Computed values

compound, space group, theory, result, lab value
SrZn2O3, Immm, first-order quasi-harmonic phonons in HSE06 (with r2SCAN's k-mesh correction), mean linear thermal expansion at 300 K by HSE06 14.9 10⁻⁶/K; mean Grüneisen parameter at 300 K by HSE06 1.96; thermal pressure coefficient at 300 K by HSE06 5.56 MPa/K; Reuss bulk modulus at 300 K by HSE06 120.2 GPa; heat capacity at constant pressure at 300 K by HSE06 131.4 J/(mol K); volume at 300 K with vibrations by HSE06 12.58 Å³ per atom, -
BeZnSn₂As₄, I4̄2m, first-order quasi-harmonic phonons in HSE06 (with r2SCAN's k-mesh correction), mean linear thermal expansion at 300 K by HSE06 6.3 10⁻⁶/K; mean linear thermal expansion from 300 to 1000 K by HSE06 7.1 10⁻⁶/K; mean Grüneisen parameter at 300 K by HSE06 0.78; thermal pressure coefficient at 300 K by HSE06 1.22 MPa/K; Reuss bulk modulus at 300 K by HSE06 64.0 GPa; heat capacity at constant pressure at 300 K by HSE06 182.4 J/(mol K), -
monoclinic zirconium dioxide (ZrO2), P2₁/c, first-order quasi-harmonic phonons in HSE06 (with r2SCAN's k-mesh correction), mean linear thermal expansion at 300 K by HSE06 6.0 10⁻⁶/K; mean linear thermal expansion from 300 to 1000 K by HSE06 7.3 10⁻⁶/K; mean Grüneisen parameter at 300 K by HSE06 1.39; thermal pressure coefficient at 300 K by HSE06 3.69 MPa/K; Reuss bulk modulus at 300 K by HSE06 203.9 GPa; heat capacity at constant pressure at 300 K by HSE06 56.7 J/(mol K), "linear thermal expansion coefficient 7.7 10⁻⁶/K (monoclinic), bulk modulus 210 GPa (ZrO2 type, 7-coordinated), heat capacity 55.5 J/(mol K) (298 K, unstabilized)"
ZnBe₂S₃, Imm2, first-order quasi-harmonic phonons in HSE06 (with r2SCAN's k-mesh correction), mean linear thermal expansion at 300 K by HSE06 6.8 10⁻⁶/K; mean linear thermal expansion from 300 to 1000 K by HSE06 8.6 10⁻⁶/K; mean Grüneisen parameter at 300 K by HSE06 0.88; thermal pressure coefficient at 300 K by HSE06 1.78 MPa/K; Reuss bulk modulus at 300 K by HSE06 86.5 GPa; heat capacity at constant pressure at 300 K by HSE06 118.8 J/(mol K), -
YCu₄Zn₈, I4/mmm, first-order quasi-harmonic phonons in HSE06 (with r2SCAN's k-mesh correction), mean linear thermal expansion at 300 K by HSE06 20.0 10⁻⁶/K; mean Grüneisen parameter at 300 K by HSE06 2.00; thermal pressure coefficient at 300 K by HSE06 5.39 MPa/K; Reuss bulk modulus at 300 K by HSE06 84.6 GPa; heat capacity at constant pressure at 300 K by HSE06 326 J/(mol K); volume at 300 K with vibrations by HSE06 15.17 Å³ per atom, -
zircon (ZrSiO₄), -, first-order quasi-harmonic phonons in HSE06 (with r2SCAN's k-mesh correction), mean linear thermal expansion at 300 K by HSE06 2.9 10⁻⁶/K; mean linear thermal expansion from 300 to 1000 K by HSE06 4.0 10⁻⁶/K; mean Grüneisen parameter at 300 K by HSE06 0.76; thermal pressure coefficient at 300 K by HSE06 1.90 MPa/K; Reuss bulk modulus at 300 K by HSE06 216.5 GPa; heat capacity at constant pressure at 300 K by HSE06 99.6 J/(mol K), "linear thermal expansion coefficient 4.5 10⁻⁶/K (zircon, 298 to 1273 K, mean), Grüneisen parameter 0.89 (zircon, from thermal expansion, bulk modulus and specific heat, from elastic constants), bulk modulus 234 GPa (zircon, single crystal, 298 K, assumed K' of 4; data considered anomalous, high-pressure X-ray diffraction), heat capacity 98.4 J/(mol K) (zircon, 298 K)"
HfO2, Pbca, first-order quasi-harmonic phonons in HSE06 (with r2SCAN's k-mesh correction), mean linear thermal expansion at 300 K by HSE06 5.4 10⁻⁶/K; mean linear thermal expansion from 300 to 1000 K by HSE06 6.5 10⁻⁶/K; mean Grüneisen parameter at 300 K by HSE06 1.36; thermal pressure coefficient at 300 K by HSE06 3.66 MPa/K; Reuss bulk modulus at 300 K by HSE06 225.1 GPa; heat capacity at constant pressure at 300 K by HSE06 57.0 J/(mol K), "bulk modulus 220 GPa (at room temperature, by x-ray diffraction under pressure); HfO2 (monoclinic, P21/c): linear thermal expansion coefficient 6.45 10⁻⁶/K (298 to 1973 K); HfO2 (phase not stated): heat capacity 60.25 J/(mol K) (298.15 K)"
BaY₄Ge₃Si₂O₁₇, P2₁/m, first-order quasi-harmonic phonons in HSE06 (with r2SCAN's k-mesh correction), mean linear thermal expansion at 300 K by HSE06 3.5 10⁻⁶/K; mean linear thermal expansion from 300 to 1000 K by HSE06 4.7 10⁻⁶/K; mean Grüneisen parameter at 300 K by HSE06 0.53; thermal pressure coefficient at 300 K by HSE06 1.13 MPa/K; Reuss bulk modulus at 300 K by HSE06 105.7 GPa; heat capacity at constant pressure at 300 K by HSE06 491 J/(mol K), -
La₂InTe, R3̄m, first-order quasi-harmonic phonons in HSE06 (with r2SCAN's k-mesh correction), mean linear thermal expansion at 300 K by HSE06 9.8 10⁻⁶/K; mean linear thermal expansion from 300 to 1000 K by HSE06 10.1 10⁻⁶/K; mean Grüneisen parameter at 300 K by HSE06 1.22; thermal pressure coefficient at 300 K by HSE06 1.44 MPa/K; Reuss bulk modulus at 300 K by HSE06 47.8 GPa; heat capacity at constant pressure at 300 K by HSE06 100.0 J/(mol K), -
cristobalite-type BPO4, I-4, first-order quasi-harmonic phonons in HSE06 (with r2SCAN's k-mesh correction), mean linear thermal expansion at 300 K by HSE06 6.0 10⁻⁶/K; mean linear thermal expansion from 300 to 1000 K by HSE06 8.3 10⁻⁶/K; mean Grüneisen parameter at 300 K by HSE06 0.51; thermal pressure coefficient at 300 K by HSE06 1.01 MPa/K; Reuss bulk modulus at 300 K by HSE06 55.9 GPa; heat capacity at constant pressure at 300 K by HSE06 77.4 J/(mol K), "linear thermal expansion coefficient 9 10⁻⁶/K (298 to 1273 K), bulk modulus 56 GPa (powder, high-pressure X-ray diffraction)"
SrNb₂O₄, Pbcm, first-order quasi-harmonic phonons in HSE06 (with r2SCAN's k-mesh correction), mean linear thermal expansion at 300 K by HSE06 6.1 10⁻⁶/K; mean linear thermal expansion from 300 to 1000 K by HSE06 7.3 10⁻⁶/K; mean Grüneisen parameter at 300 K by HSE06 1.23; thermal pressure coefficient at 300 K by HSE06 2.90 MPa/K; Reuss bulk modulus at 300 K by HSE06 157.7 GPa; heat capacity at constant pressure at 300 K by HSE06 133.0 J/(mol K), -
scheelite-type BaMoO4, I41/a, first-order quasi-harmonic phonons in HSE06 (with r2SCAN's k-mesh correction), mean linear thermal expansion at 300 K by HSE06 14.1 10⁻⁶/K; mean linear thermal expansion from 300 to 1000 K by HSE06 14.9 10⁻⁶/K; mean Grüneisen parameter at 300 K by HSE06 1.29; thermal pressure coefficient at 300 K by HSE06 2.43 MPa/K; Reuss bulk modulus at 300 K by HSE06 54.9 GPa; heat capacity at constant pressure at 300 K by HSE06 117.0 J/(mol K), "linear thermal expansion coefficient 8.53 10⁻⁶/K (powder, 298 to 1273 K, high-temperature X-ray diffraction), bulk modulus 56 GPa (scheelite, high-pressure synchrotron powder X-ray diffraction), heat capacity 114.7 J/(mol K) (298 K)"
Zr₃Cu₄Si₄, Immm, first-order quasi-harmonic phonons in HSE06 (with r2SCAN's k-mesh correction), mean linear thermal expansion at 300 K by HSE06 10.0 10⁻⁶/K; mean linear thermal expansion from 300 to 1000 K by HSE06 10.8 10⁻⁶/K; mean Grüneisen parameter at 300 K by HSE06 1.77; thermal pressure coefficient at 300 K by HSE06 4.45 MPa/K; Reuss bulk modulus at 300 K by HSE06 144.9 GPa; heat capacity at constant pressure at 300 K by HSE06 254 J/(mol K), -
PmPd₄Hg, F4̄3m, first-order quasi-harmonic phonons in HSE06 (with r2SCAN's k-mesh correction), mean linear thermal expansion at 300 K by HSE06 16.1 10⁻⁶/K; mean linear thermal expansion from 300 to 1000 K by HSE06 16.4 10⁻⁶/K; mean Grüneisen parameter at 300 K by HSE06 2.70; thermal pressure coefficient at 300 K by HSE06 5.96 MPa/K; Reuss bulk modulus at 300 K by HSE06 116.8 GPa; heat capacity at constant pressure at 300 K by HSE06 151.8 J/(mol K), -
CaRu₂C₂, Fddd, first-order quasi-harmonic phonons in HSE06 (with r2SCAN's k-mesh correction), mean linear thermal expansion at 300 K by HSE06 5.3 10⁻⁶/K; mean linear thermal expansion from 300 to 1000 K by HSE06 6.3 10⁻⁶/K; mean Grüneisen parameter at 300 K by HSE06 1.34; thermal pressure coefficient at 300 K by HSE06 3.32 MPa/K; Reuss bulk modulus at 300 K by HSE06 206.6 GPa; heat capacity at constant pressure at 300 K by HSE06 99.5 J/(mol K), -
Sr₄GeSi₃O₈(OH)₈, P2, first-order quasi-harmonic phonons in HSE06 (with r2SCAN's k-mesh correction), mean linear thermal expansion at 300 K by HSE06 12.4 10⁻⁶/K; mean linear thermal expansion from 300 to 1000 K by HSE06 14.3 10⁻⁶/K; mean Grüneisen parameter at 300 K by HSE06 1.19; thermal pressure coefficient at 300 K by HSE06 2.54 MPa/K; Reuss bulk modulus at 300 K by HSE06 65.8 GPa; heat capacity at constant pressure at 300 K by HSE06 461 J/(mol K), -
BaY₄Si₅O₁₇, P2₁/m, first-order quasi-harmonic phonons in HSE06 (with r2SCAN's k-mesh correction), mean linear thermal expansion at 300 K by HSE06 3.0 10⁻⁶/K; mean linear thermal expansion from 300 to 1000 K by HSE06 4.2 10⁻⁶/K; mean Grüneisen parameter at 300 K by HSE06 0.48; thermal pressure coefficient at 300 K by HSE06 1.03 MPa/K; Reuss bulk modulus at 300 K by HSE06 111.8 GPa; heat capacity at constant pressure at 300 K by HSE06 464 J/(mol K), -
CsErZnTe₃, Cmcm, first-order quasi-harmonic phonons in HSE06 (with r2SCAN's k-mesh correction), mean linear thermal expansion at 300 K by HSE06 23.9 10⁻⁶/K; mean Grüneisen parameter at 300 K by HSE06 1.16; thermal pressure coefficient at 300 K by HSE06 1.28 MPa/K; Reuss bulk modulus at 300 K by HSE06 16.4 GPa; heat capacity at constant pressure at 300 K by HSE06 150.6 J/(mol K); volume at 300 K with vibrations by HSE06 37.55 Å³ per atom, "volume 35.01 Å³/atom (153 K, diffraction)"
red zinc diphosphide (ZnP2), -, first-order quasi-harmonic phonons in HSE06 (with r2SCAN's k-mesh correction), mean linear thermal expansion at 300 K by HSE06 6.9 10⁻⁶/K; mean linear thermal expansion from 300 to 1000 K by HSE06 7.8 10⁻⁶/K; mean Grüneisen parameter at 300 K by HSE06 0.85; thermal pressure coefficient at 300 K by HSE06 1.50 MPa/K; Reuss bulk modulus at 300 K by HSE06 71.9 GPa; heat capacity at constant pressure at 300 K by HSE06 64.2 J/(mol K), "bulk modulus 63.6 GPa (single crystal, ultrasonic velocities); ZnP2 (phase not stated): heat capacity 73.2 J/(mol K) (298 K)"
HfGeO4, I41/amd, first-order quasi-harmonic phonons in HSE06 (with r2SCAN's k-mesh correction), mean linear thermal expansion at 300 K by HSE06 2.9 10⁻⁶/K; mean linear thermal expansion from 300 to 1000 K by HSE06 3.9 10⁻⁶/K; mean Grüneisen parameter at 300 K by HSE06 0.71; thermal pressure coefficient at 300 K by HSE06 1.84 MPa/K; Reuss bulk modulus at 300 K by HSE06 212.0 GPa; heat capacity at constant pressure at 300 K by HSE06 109.2 J/(mol K), HfGeO4 (I41/a): bulk modulus 242 GPa (high-pressure angle-dispersive powder X-ray diffraction)
Ga4Si3P3N13, P-43n, first-order quasi-harmonic phonons in HSE06 (with r2SCAN's k-mesh correction), mean linear thermal expansion at 300 K by HSE06 2.5 10⁻⁶/K; mean linear thermal expansion from 300 to 1000 K by HSE06 4.0 10⁻⁶/K; mean Grüneisen parameter at 300 K by HSE06 0.66; thermal pressure coefficient at 300 K by HSE06 1.41 MPa/K; Reuss bulk modulus at 300 K by HSE06 183.3 GPa; heat capacity at constant pressure at 300 K by HSE06 334 J/(mol K), -
Nb₃AsTe₃, P6₃/m, first-order quasi-harmonic phonons in HSE06 (with r2SCAN's k-mesh correction), mean linear thermal expansion at 300 K by HSE06 8.9 10⁻⁶/K; mean linear thermal expansion from 300 to 1000 K by HSE06 9.4 10⁻⁶/K; mean Grüneisen parameter at 300 K by HSE06 1.25; thermal pressure coefficient at 300 K by HSE06 2.07 MPa/K; Reuss bulk modulus at 300 K by HSE06 75.4 GPa; heat capacity at constant pressure at 300 K by HSE06 168.0 J/(mol K), -
Pt₂TiO₆, P4₂/mnm, first-order quasi-harmonic phonons in HSE06 (with r2SCAN's k-mesh correction), mean linear thermal expansion at 300 K by HSE06 3.1 10⁻⁶/K; mean linear thermal expansion from 300 to 1000 K by HSE06 4.4 10⁻⁶/K; mean Grüneisen parameter at 300 K by HSE06 0.88; thermal pressure coefficient at 300 K by HSE06 2.39 MPa/K; Reuss bulk modulus at 300 K by HSE06 259.4 GPa; heat capacity at constant pressure at 300 K by HSE06 157.5 J/(mol K), -
GaSiPN4, R-3, first-order quasi-harmonic phonons in HSE06 (with r2SCAN's k-mesh correction), mean linear thermal expansion at 300 K by HSE06 1.4 10⁻⁶/K; mean linear thermal expansion from 300 to 1000 K by HSE06 2.8 10⁻⁶/K; mean Grüneisen parameter at 300 K by HSE06 0.44; thermal pressure coefficient at 300 K by HSE06 0.95 MPa/K; Reuss bulk modulus at 300 K by HSE06 229.2 GPa; heat capacity at constant pressure at 300 K by HSE06 99.4 J/(mol K), -